Calculated properties

HSE06 + spin-orbit coupling run on Ba3Mg2Cu2Sb4 (P-3m1) finished: intrinsic S at 300 K = 491 μV/K, intrinsic S at 600 K = 192 μV/K, intrinsic S at 900 K = 98 μV/K
r2SCAN+rVV10 run on Si2Te3S (Cm) finished: E above hull = 52 meV/atom, cohesive energy per atom = 3.57 eV atom⁻¹, theoretical density = 3.96 g/cm3, spin-orbit-corrected formation energy per atom = -0.192 eV atom⁻¹
r2SCAN run on Zr3CrAl3Ge2 (#189) finished: C11 = 202 GPa, C12 = 68.0 GPa, C13 = 92.6 GPa, C33 = 204 GPa, C44 = 86.9 GPa
r2SCAN run on MoCrIr6 (#123) finished: density of states at the Fermi energy = 0.59 per eV per atom
r2SCAN+rVV10 run on La5GaTe4 (#87) finished: distance between the nearest lanthanum and gallium atoms = 3.07 Å, distance between the nearest lanthanum and tellurium atoms = 3.22 Å
r2SCAN run on YZrNO2 (#24), under 4 GPa finished: me* = 0.58 m0
r2SCAN run on MnRh5Ir2 (#139) finished: mean net atomic charge of Mn from Bader analysis = 0.89 e, mean net atomic charge of Rh from Bader analysis = -0.15 e, mean net atomic charge of Ir from Bader analysis = -0.08 e
r2SCAN run on SrPd3B (Pm-3m) finished: Re εr at 633 nm wavelength = 3.6, imaginary part of the dielectric function at 633 nm = 21
r2SCAN run on RhPt2 (#164) finished: unscreened plasma frequency = 6.68 eV, root-mean-square Fermi velocity = 4.80 ×10⁵ m/s, figure of merit ρ0λ = 6.12 ×10⁻¹⁶ Ω m², minimum unscreened plasma frequency = 5.18 eV, maximum plasma frequency = 7.31 eV, resistivity × MFP along the best axis = 5.08 ×10⁻¹⁶ Ω m²
r2SCAN+U run on PdCrF6 (#148) finished: bulk modulus K = 51 GPa
r2SCAN run on Rh2Al9 (#14), at 300 kelvin (remark: metallic, and in good metals electrons carry most of the heat; the lattice part leaves out scattering by electrons, so may be too high) finished: lattice thermal conductivity along the a axis within a single 100 nm grain = 1.9 W/m·K, b-axis lattice thermal conductivity of a single 100 nm grain = 1.8 W/m·K, κL along c in a single 100 nm grain = 1.9 W/m·K
derived from G₀W₀@HSE06 run on rock-salt thulium nitride (remark: 4f levels left out) finished: one-shot GW bandgap correction ΔEg on top of HSE06 = 0.39 eV
r2SCAN+U run on Ta3W(PO4)6 (R3), at 300 K finished: constant-volume volumetric heat capacity ρc_v = 1.87 MJ/(m³ K)
r2SCAN+D3(BJ)-ATM run on RbAu2PSe4 (I222), (100) surface, 12.8 Å film finished: E_vac − E_CBM = 3.09 eV
r2SCAN run on Mg3NbPt4 (#123) finished: bulk modulus K = 155 GPa
PBEsol + spin-orbit coupling run on ThIrSi3 (#107) finished: energy below which phonons contribute half of the electrical resistivity at 77 K = 12 meV
r2SCAN+rVV10 with HSE06 band edges run on 2D heterostructure MgCl2/BiOI (remark: this method failed a lab check: barrier for holes) finished: valence band discontinuity ΔEv (positive if higher in BiOI) = 2.43 eV
G₀W₀@r2SCAN run on TiPt2Cu (#139) finished: τe at 2 eV (G₀W₀) = 4.3 fs, inelastic mean free path of electrons at 2 eV from one-shot GW = 1.1 nm, inelastic mean free path of electrons at 5 eV from one-shot GW = 1.2 nm, G0W0 quasiparticle lifetime of holes 2 eV below the Fermi level = 14.4 fs, inelastic scattering length of holes at 2 eV in the G0W0 approximation = 3.6 nm
rVV10 run on SnMoS2Se2 (#6) finished: bulk modulus K = 35 GPa
r2SCAN+rVV10 run on P4/mmm Ba2Nb5O9(001) on R-3m Bi(01-12) finished: ideal work of separation (W_sep) = 0.862 J m⁻², minimum distance across the interface d_min = 3.50 Å, Φ(Ba2Nb5O9) − Φ(Bi) = -2.00 eV
r2SCAN run on MgZn3S4 (P3m1) finished: formation enthalpy = -1.15 eV atom⁻¹
r2SCAN run on W2CoB2 (Immm), (112) surface, ending in B over W finished: surface energy σ = 3.28 J m⁻²
r2SCAN with HSE06 band edges run on A-lanthanum oxide, oxygen vacancy, 2d site at (1/3, 2/3, 0.65) (remark: further charges may be stable) finished: ZPL position for hole capture by a center of charge +1 = 3.73 eV, reorganization energy for hole capture by the q = +1 defect = 1.01 eV, average phonon energy for hole capture in charge state +1 = 39 meV, lower-bound estimate of the Huang–Rhys parameter S for hole trapping in charge state +1 = 26.0, classical hole capture barrier (q = +1) = 1.81 eV, emission peak energy for radiative hole capture in charge state +1 = 2.71 eV
r2SCAN run on Nb6PdPt (I4/mmm) finished: reflectance (λ = 450 nm) = 59 %, reflectance (λ = 550 nm) = 67 %, reflectance (λ = 633 nm) = 66 %, reflectance (λ = 650 nm) = 66 %
r2SCAN, against HSE06's band edges run on MgZn3Se4 (#215), hydrogen in an interstitial position finished: depth of the donor charge transition level from the CBM = 0.90 eV, deepest defect level measured from the nearest band edge = 0.90 eV, acceptor ionisation energy (EA − EV) = 1.73 eV, formation energy of interstitial H⁺ with the Fermi level at the valence band maximum = 0.57 eV
TM run on rhombohedral perovskite potassium niobate, +1.5% axial strain along [1-100] at fixed cross-section finished: E_strained − E_unstrained = 1.700 meV/atom, uniaxial stress σ (positive in tension) = 3.220 GPa
r2SCAN + spin-orbit coupling run on praseodymium oxytelluride (Pr2O2Te) (#139), electrons finished: thermopower at 300 K for a doping level of 1e+18 cm⁻³ = -722 μV/K, thermopower at 300 K for a doping level of 1e+19 cm⁻³ = -524 μV/K, thermopower at 300 K for a doping level of 1e+20 cm⁻³ = -326 μV/K, thermopower at 300 K for a doping level of 1e+21 cm⁻³ = -128 μV/K
r2SCAN run on copper selenite (CuSeO3) (#2) finished: total magnetic moment per atom = 0.00 μ_B/atom; vs experimental value: CuSeO3 (Pnma): saturation moment per atom = 0.14 μB (powder, magnetometry)
r2SCAN+U run on CrGeSbO6 (#102) finished: bulk modulus K = 233 GPa
r2SCAN run on PdAg5Au6 (#12) finished: formation enthalpy = -0.07 eV atom⁻¹
r2SCAN and HSE06 run on cubanite (CuFe2S3) finished: high-frequency dielectric constant = 10.5, ionic contribution to the dielectric constant = 2.03, refractive index n = 3.25, birefringence magnitude = 0.390, reflectance in the transparent region below the gap = 0.280, electronic part of the polarisability (αel) = 20.0 Å³ per formula unit
HSE06 + spin-orbit coupling run on Ge/Si0.84375Ge0.15625 interface grown on Si(001) finished: conduction band discontinuity ΔEc (positive if higher in Si0.84375Ge0.15625) = -0.349 eV, valence band discontinuity ΔEv (positive if higher in Ge) = 0.895 eV, theoretical band gap of Ge = 0.455 eV, theoretical band gap of Si0.84375Ge0.15625 = 1.00 eV